Simulation summary

When MgGaF5 in P212121 is calculated with HSE06, the calculated Eg^dir is 8.12 eV and the calculated energy gap including spin-orbit interaction is 8.12 eV.
We ran r2SCAN on Hf3ZrN2 in Amm2, orthorhombic and found that its softest optical mode frequency at q = 0 (negative if unstable) is 28.06 1/cm.
When Ta3W4Mo in P4/mmm, tetragonal is calculated with r2SCAN, the DOS at EF with SOC is 0.45 per eV per atom.
We ran r2SCAN on h-MgO in P63/mmc and found that its electron Fröhlich parameter αe is 1.60, its electron polaron binding energy is 140 meV, its electron polaron effective mass is 0.51 mₑ, its Fröhlich electron-phonon coupling parameter for holes is 2.76, its hole-polaron binding energy Eb is 247 meV and its polaronic hole mass is 2.3 mₑ.
We ran r2SCAN on PbSeO4 in P21/c (at 300 K) and found that its κph is 0.83 W m-1 K-1, its κ_lat without phonon-isotope scattering is 0.83 W m-1 K-1, its phonon thermal conductivity for a grain size of 100 nm is 0.76 W m-1 K-1, its lattice heat diffusivity is 0.39 mm²/s, its isochoric volumetric heat capacity is 2.11 MJ/(m³ K) and its heat-capacity-weighted anharmonic phonon linewidth as a percentage of frequency is 7.3.
We ran r2SCAN on the (0001) La2GdO4 surface in P-3m1, trigonal and found that its surface energy per unit area is 0.69 J m⁻².
When CsPuSF2 in Cmcm, orthorhombic is calculated with r2SCAN, the Pu-site μ_spin magnitude (incl. SOC) is 4.02 μB and the total spin moment (SOC included) is 4.84 μB per formula unit.
We ran r2SCAN+rVV10 on Li2Pb5Cl12 in C2/m, monoclinic and found that its ⟨V_Bader⟩(Li) is 3.6 Å³, its ⟨V_Bader⟩(Pb) is 24.1 Å³ and its ⟨V_Bader⟩(Cl) is 31.4 Å³.
When HfTa3Si2 in Fmm2, orthorhombic is calculated with PET-OMat-S (machine-learned potential), the softest optical mode frequency at q = 0 (negative if unstable) is 104.5 1/cm.
When Ba2GdNbO6 in Fm-3m is calculated with r2SCAN, the mean atomic volume is 15.5 Å³/atom. When Ba2GdNbO6 (I4/m) is measured, the volume is 15.33 Å³/atom (diffraction).
We ran r2SCAN on Ba4SrIr3O12 in C2/m, monoclinic and found that its enthalpy of formation is -2.06 eV/atom.
We ran HSE06 on C4H8CoO7 in P-1, triclinic and found that its maximum absolute site-projected moment within Co spheres is 2.64 μB.
When 6H-Ba3CoSb2O9 is calculated with r2SCAN+U, the averaged Ba self-IFC is 89 N/m, the averaged Co self-IFC is 146 N/m, the averaged Sb self-IFC is 613 N/m and the averaged O self-IFC is 179 N/m.
When LiMg2InSe4 in Pmn21 is calculated with r2SCAN+rVV10 with HSE06 band edges, the p-type Fermi-level pinning energy relative to the valence band maximum is 1.09 eV and the EC − EF at the n-type dopability limit is 0.62 eV.
We ran r2SCAN on PtPdNi4 in F-43m and found that its elastic constant C44 is 18.18 GPa, its largest single-site spin moment (m_max) is 0.796 μB, its polycrystalline Poisson's ratio ν (Hill average) is 0.435, its polycrystalline longitudinal elastic wave velocity vl is 4.537 km/s, its speed of sound (shear waves, polycrystal) is 1.534 km/s and its elastic Debye temperature θD is 226.3 K.
We ran DD-RSH-CAM on P vacancy in MgSnP2 in I-42d and found that its E(+3/+1) - E_VBM is 0.11 eV, its E_CBM - E(+3/+1) is 2.14 eV, its E(+1/0) - E_VBM is 1.02 eV, its donor ionization energy (+1/0) is 1.22 eV, its acceptor ionization energy (0/-1) is 1.37 eV and its E_CBM - E(0/-1) is 0.88 eV.
We ran PBEsol+DMFT on BaNbNO2 in P4mm, tetragonal and found that its calculated band gap is 2.18 eV. In the lab, BaNbNO2 (alloy, Pm-3m) shows a band gap of 1.7 eV.
When K4AuBr3 in Cmmm, orthorhombic is calculated with r2SCAN+rVV10, the enthalpy of formation is -1.51 eV/atom.
When the (10-14) surface of Cs2W6Br3Cl11 in R3 is calculated with r2SCAN (remark: perhaps lowered by a distortion), the surface energy per unit area is 0.09 J m⁻².
We ran PBEsol on In2Al4As5Sb in P3m1, trigonal and found that its elastic Debye temperature θD is 298.9 K.
We ran r2SCAN on TlP5 (thallium pentaphosphide) in Pmc21, orthorhombic (temperature: 300 K) and found that its a-axis κph within one 100 nm crystallite is 1.8 W m-1 K-1, its lattice contribution to the thermal conductivity along b within one grain of size 100 nm is 0.16 W m-1 K-1 and its lattice thermal conductivity along the c axis within a single 100 nm grain is 0.39 W m-1 K-1.
We ran r2SCAN+rVV10 with HSE06 band edges on Pd(111) on Hf-ended SrHfO3(010) (orthorhombic perovskite structure) and found that its n-SBH is 3.12 eV.
We ran HISS on SrCuSeF in P4/nmm, tetragonal (uniaxial [110] strain of -2%) and found that its mean atomic volume is 18.2 Å³/atom. When unstrained SrCuSeF (P4/nmm) is measured, the volume is 18.25 Å³/atom (diffraction).
When SrCo3 in R-3m is calculated with HSE12s, the calculated band gap is 0.00 eV.
We ran r2SCAN on Rh4AlSi3 in R3, rhombohedral and found that its 400–700 nm absorption cross section per volume of a sphere in water in the small-particle limit is 9.8 μm²/μm³ and its 700–1350 nm absorption cross section per volume of a sphere in water in the small-particle limit is 5.8 μm²/μm³.
When AgPN2 in I-42d is calculated with HSE06, of the electrons alone, at long wavelengths, the optical birefringence is 0.047 and the refraction index is 2.282.
When LiSrYSe3 in C2/m, monoclinic is calculated with HSE06, the calculated band gap is 2.11 eV.
We ran r2SCAN on Sc6InAl3 in P21/m and found that its Sc 3d electron count per atom (filled states) is 1.9, its EF-referenced center of mass of the occupied Sc 3d partial DOS is -1.37 eV, its In 5s electron count per atom (filled states) is 1.2, its EF-referenced center of mass of the occupied In 5s partial DOS is -5.99 eV, its In 5p electron count per atom (filled states) is 2.6 and its EF-referenced center of mass of the occupied In 5p partial DOS is -2.21 eV.
When V2WRu3 in P4/mmm, tetragonal is calculated with r2SCAN, the DOS at EF with SOC is 0.86 per eV per atom and the binding energy per atom relative to free atoms (SOC included) is 6.02 eV/atom.
We ran r2SCAN on Ca2Co2SiC in Immm, orthorhombic and found that its density of electronic states at εF is 0.25 per eV per atom.
We ran r2SCAN on Ta substituting for Ag in chalcopyrite AgInS2 in I-42d (1 in 10) and found that its a is 5.874 Å, its unit-cell parameter c is 11.54 Å, its mean distance between the dopant and its 4 nearest neighbours is 2.371 Å and its relative change in volume per atom is 1.151 %.
We ran r2SCAN on ScFe2BP in I4mm, tetragonal and found that its bulk modulus B is 152 GPa.